Simulation summary

Compound	Symmetry	Case	Theory	Remark	Result	experimental value
double perovskite SnMgLa₂O₆(101̄) slab	-	-	r2SCAN	-	surface energy σ 1.4 J m⁻²	-
cubic thallium manganese chloride	-	-	r²SCAN+U+rVV10	-	bulk elastic modulus 42 GPa	-
tetragonal SnCa₂PF₃	P4/nmm, No. 129	-	r2SCAN	-	ρ 3.76 g/cm³; energy above the convex hull of competing phases 144 meV per atom; energy of cohesion 4.72 eV atom⁻¹; N(EF) 0.23 per eV per atom	-
monoclinic Zn₂Pd₃Sc₂	C2/m, No. 12	-	r2SCAN	-	real part of the dielectric function at 633 nm -6.0; imaginary part of the dielectric function at 633 nm 13	-
tetragonal Sn₃Hg₃S₂Te₄	P4mm, No. 99	on the lattice of Pb3Sn3S2Te4	PBEsol	-	mean nearest-neighbor separation 2.826 Å; mean Hg-site bond distance (CN = 6) 3.109 Å	-
CsRbAl2F8	R-3	-	r²SCAN with spin–orbit coupling	-	valence-band spin splitting Δv 0.00 meV; VB spin-splitting coefficient α 0.00 eV Å; spin-orbit-induced spin splitting in the conduction band 0.00 meV; spin-splitting strength α in the conduction band 0.00 eV Å	-
monoclinic sodium antimony disulfide	-	-	B3LYP	-	calculated smallest valence-to-conduction band separation at the same k-point 2.30 eV	NaSbS2 (alloy, Fm-3m): smallest direct gap 2.0 eV (film, optical absorption)
Gd₁.₅Sc₀.₅O₃	Ia3̄, No. 206	chemically disordered alloy	HSE06	-	calculated energy band gap 5.3 eV	-
tetragonal AgIrSc₂	P4/mmm, No. 123	-	PBEsol	-	lowest q = 0 optical phonon frequency ν_opt (minus sign if imaginary) 87.99 cm^-1; ρph(300 K) in the ab plane 22.67 micro-ohm cm; c-axis electron-phonon resistivity at 300 K 13.94 micro-ohm cm; EPC constant λ 0.322; electron mean free path at 300 K 6.934 nm	-
LiCa3RuO6	R-3c	-	r²SCAN with spin–orbit coupling	-	oxygen orbital moment m_orb for S ∥ c 0.003 Bohr magnetons; orbital moment of O for a-axis magnetisation 0.003 Bohr magnetons	-
tetragonal ordered Cd₀.₅Zn₀.₅GeP₂	I4̄, No. 82	-	HSE06	-	calculated energy band gap 1.9 eV	-
monoclinic Sr₂MgSi₂O₇ (strontium magnesium disilicate)	P2₁/c, No. 14	-	r²SCAN with spin–orbit coupling	-	valence-band spin splitting Δv 0.00 meV; VB spin-splitting coefficient α 0.00 eV Å; spin-orbit-induced spin splitting in the conduction band 0.00 meV; spin-splitting strength α in the conduction band 0.00 eV Å	-
tetragonal CsSnBr₃ (cesium tin bromide)	I4/mcm, No. 140	-	SevenNet-0+D3(BJ) (machine-learned potential)	-	volume per atom 38 Å³ per atom	-
rhombohedral SnGe₆(101̄1) slab	R3̄, No. 148	-	r²SCAN+rVV10	-	surface energy σ 1.2 J m⁻²	-
monoclinic MgFeO₅P	Cc, No. 9	-	r²SCAN+U	-	volume per atom 11 Å³ per atom	-
rhombohedral ordered BiInSe₁.₅Te₁.₅	R3m, No. 160	-	r²SCAN+rVV10	-	ρ 6.965 g/cm³; mean nearest-neighbor separation 2.900 Å; lattice parameter along the a axis 4.192 Å; lattice constant c 59.56 Å; mean In-site bond distance (CN = 6) 2.917 Å	-
tetragonal Bi₂Pd₄Sr	P4₂/mnm, No. 136	-	r2SCAN	-	hyperbolic bandwidth 0.00 eV; mean ε2 over 800–2500 nm (interband only, no Drude term) 42	-
ZrTiN	Pmmn	-	r2SCAN	-	minimum titanium–nitrogen bond distance d_min 2.06 Å; minimum zirconium–nitrogen bond distance d_min 2.26 Å	-
monoclinic Zr₅ScN₄	C2/m, No. 12	-	r2SCAN	-	DOS(EF) 0.39 per eV per atom	-
tetragonal ordered Sr₀.₅Ca₀.₅ZrN₂	P4mm, No. 99	on the lattice of SrCaTi2N4	PBEsol	-	lowest q = 0 optical phonon frequency ν_opt (minus sign if imaginary) -64.96 cm^-1	-
a-Ga₀.₅₁Ge₀.₂₉W₀.₂O₁.₉₄	-	-	r²SCAN+rVV10	a learned potential made the glass; the cells have voids; this method failed its lab check; its conductivities tend to be low	diffuson thermal conductivity (Allen-Feldman) at 300 K 0.567 W/(m K); thermal diffusivity at 300 K 0.274 mm²/s	-
gittinsite (ZrCaSi₂O₇)	-	-	r2SCAN	-	ΔHf -3.4 eV atom⁻¹	-
YSi(001) on a NiSi(011) substrate	-	-	r²SCAN+rVV10	-	W_sep 2.59 J m⁻²; smallest cross-interface atomic separation 2.27 Å; contact potential across the interface -1.57 eV	-
monoclinic Ga₃RhMg₃	C2/m, No. 12	-	r2SCAN	-	ρλ along the worst axis 30.3 ×10⁻¹⁶ Ω m²	-
orthorhombic Zn₂Au₃Mg₃	Immm, No. 71	-	r2SCAN	-	bulk elastic modulus 86 GPa	-
tetragonal Cr₂Sr₂KF₁₁	I4/mmm, No. 139	-	r²SCAN+U	-	E_hull 24 meV per atom; ρ 3.63 g/cm³	-
monoclinic Sn₂Cu₂Y	P2₁/m, No. 11	-	r2SCAN	-	volume per atom 20 Å³ per atom	-
monoclinic Al₂In₂N₃Sb	Pm, No. 6	silicon replacing nitrogen (site 3 of 6), 1 in 12	LDA	doubtful: it includes the strain energy of another functional's geometry	energy of substitution 3.8 eV	-
Cu2MgSiSe3S	Cm	Se vacancy, site 2a at 0.64 0 0.23	r²SCAN with HSE06 band edges	-	number of unpaired spins in charge state +2 0.00; number of unpaired spins in charge state 0 0.00; number of unpaired spins in charge state -1 1; number of unpaired spins in charge state -2 0.00	-
tetragonal In₆IrBa	P4/mmm, No. 123	-	r2SCAN	-	minimum iridium–indium bond distance d_min 2.79 Å; shortest In–In bond length 2.82 Å; minimum barium–indium bond distance d_min 3.62 Å	-
cubic Al₄ZnCa	F4̄3m, No. 216	on the lattice of CaMgAl4	HSE06	-	density of electronic states g(E) within roughly 0.2 eV on either side of the Fermi level 0.449 states/eV per atom	-
monoclinic Zn₁₁RuLa	C2/m, No. 12	-	r2SCAN	-	Drude plasma energy ħΩ_p 3.94 eV; √⟨v_F²⟩ 5.18 ×10⁵ m/s; interconnect figure of merit ρλ 17.8 ×10⁻¹⁶ Ω m²; lowest Drude plasma frequency 3.15 eV; maximum plasma energy ħω_p 4.53 eV; product of resistivity and electron mean free path along the most favourable axis 14.6 ×10⁻¹⁶ Ω m²	-